Values from experiment

## LaPO4 (P21/c, Z = 4, diffraction)
Measured results
volume of the unit cell: 306 Å³

## FeCO3 (siderite, R-3c, hexagonal axes, 30 atoms per cell)
Measured results
volume of the unit cell: 294 Å³

## Sr4Al6CrO16 (Pna21, 108 atoms per cell, diffraction)
Measured results
volume of the unit cell: 1680 Å³

## Er (hexagonal, P63/mmc, 2 atoms per cell)
Measured results
volume of the unit cell: 61 Å³

## V3Ge (Pm-3n, 8 atoms per cell, polycrystal, X-ray powder diffraction)
Measured results
volume of the unit cell: 110 Å³

## CsBiF6 (R-3, hexagonal axes, Z = 3, powder)
Measured results
volume of the unit cell: 450 Å³

## Ba2PdO2F2 (I4/mmm, Z = 2, diffraction)
Measured results
volume of the unit cell: 241 Å³

## TaBe12 (ThMn12 type, I4/mmm, Z = 2, X-ray diffraction)
Measured results
volume of the unit cell: 228 Å³